## trigonal ordered HgS₀.₅Se₀.₅ [P3m1]
PBEsol results
remark: without LO-TO splitting
maximum zone-center phonon frequency (no LO-TO splitting): 243 1/cm

## monoclinic RbTaO3 [C2/m]
r²SCAN results
remark: without LO-TO splitting
maximum zone-center phonon frequency (no LO-TO splitting): 876 1/cm

## Sr3CaF8 [Pm-3m]
r²SCAN results
remark: without LO-TO splitting
maximum zone-center phonon frequency (no LO-TO splitting): 370 1/cm

## hexagonal trisodium phosphide, biaxial ε_∥ = +2%, (0001) plane
r²SCAN results
remark: without LO-TO splitting
maximum zone-center phonon frequency (no LO-TO splitting): 231 1/cm

## tetragonal Ge1 Si5 [I4̄m2]
PET-OMAD-S (machine-learned potential) results
remark: without LO-TO splitting
maximum zone-center phonon frequency (no LO-TO splitting): 492 1/cm

## B1 muriate of potash, external pressure of 4 GPa
PET-OMAD-S (machine-learned potential) results
remark: without LO-TO splitting
maximum zone-center phonon frequency (no LO-TO splitting): 192 1/cm
expt.: KCl (Fm-3m) at ambient pressure: highest zone-centre phonon = 145.4 cm⁻¹

## Ga3NP2 [I-4m2], +1.5% biaxial strain in the (001) plane
PBEsol results
remark: without LO-TO splitting
maximum zone-center phonon frequency (no LO-TO splitting): 464 1/cm

## rutile tin(IV) oxide, biaxial ε_∥ = -1.5%, (001) plane
PBEsol results
remark: without LO-TO splitting
maximum zone-center phonon frequency (no LO-TO splitting): 758 1/cm
expt.: unstrained SnO2 (rutile, P42/mnm): highest zone-centre phonon = 779.5 cm⁻¹ (powder, 80 K, Raman spectroscopy)

## trigonal CuAl₂ (copper dialuminide) [P3̄m1]
PBEsol results
remark: without LO-TO splitting
maximum zone-center phonon frequency (no LO-TO splitting): 344 1/cm

## cubic Bi3 Na1 [Pm3̄m]
MACE-MPA-0 (machine-learned potential) results
remark: without LO-TO splitting
maximum zone-center phonon frequency (no LO-TO splitting): 124 1/cm

## xenotime yttrium(III) phosphate [I4₁/amd]
PET-OMAD-S (machine-learned potential) results
remark: without LO-TO splitting
maximum zone-center phonon frequency (no LO-TO splitting): 1027 1/cm
expt.: highest zone-centre phonon = 1056 cm⁻¹ (295 K, micro-Raman)

## rock-salt caesium fluoride, biaxial ε_∥ = -2%, (001) plane
PBEsol results
remark: without LO-TO splitting
maximum zone-center phonon frequency (no LO-TO splitting): 143 1/cm
expt.: CsF (Fm-3m): highest zone-centre phonon = 127 cm⁻¹ (film, far-infrared transmission)

## tetragonal Cs1 Lu1 O2 [I4̄2d]
r²SCAN results
remark: without LO-TO splitting
maximum zone-center phonon frequency (no LO-TO splitting): 712 1/cm

## trigonal Cd1 Se1 Sn1 Te1 [P3m1]
LDA results
remark: without LO-TO splitting
maximum zone-center phonon frequency (no LO-TO splitting): 162 1/cm

## Heusler ScCu2Ga [Fm-3m]
PBEsol results
remark: without LO-TO splitting
maximum zone-center phonon frequency (no LO-TO splitting): 263 1/cm

## rock-salt tantalum(IV) carbide [Fm3̄m], external pressure of 4 GPa
PET-OMAD-S (machine-learned potential) results
remark: without LO-TO splitting
maximum zone-center phonon frequency (no LO-TO splitting): 577 1/cm

## TiAg2Al [P4mm]
PBEsol results
remark: without LO-TO splitting
maximum zone-center phonon frequency (no LO-TO splitting): 304 1/cm

## hexagonal Al1 C1 Mo2 [P6̄m2]
r²SCAN results
remark: without LO-TO splitting
maximum zone-center phonon frequency (no LO-TO splitting): 646 1/cm

## tetragonal Pb1 Si3 [P4̄m2], fixed SnSi₃ cell
PET-OMAD-S (machine-learned potential) results
remark: without LO-TO splitting
maximum zone-center phonon frequency (no LO-TO splitting): 466 1/cm

## rock-salt titanium(III) nitride, -2.4% uniaxial deformation along [110]
SevenNet-0 (machine-learned potential) results
remark: without LO-TO splitting
maximum zone-center phonon frequency (no LO-TO splitting): 527 1/cm

## trigonal Be1 Se1 Te1 Zn1 [P3m1]
PET-OMat-S+D3(BJ) (machine-learned potential) results
remark: without LO-TO splitting
maximum zone-center phonon frequency (no LO-TO splitting): 520 1/cm

## CrB-type nickel monoboride, biaxial ε_∥ = +3%, (001) plane
PET-MAD-S 1.6 (machine-learned potential) results
remark: without LO-TO splitting
maximum zone-center phonon frequency (no LO-TO splitting): 733 1/cm

## nickeline (nickel monoarsenide), +0.75% uniaxial deformation along [0001]
PBEsol results
remark: without LO-TO splitting
maximum zone-center phonon frequency (no LO-TO splitting): 289 1/cm

## tetragonal La2 O6 W1 [I4̄2m]
r²SCAN results
remark: without LO-TO splitting
maximum zone-center phonon frequency (no LO-TO splitting): 986 1/cm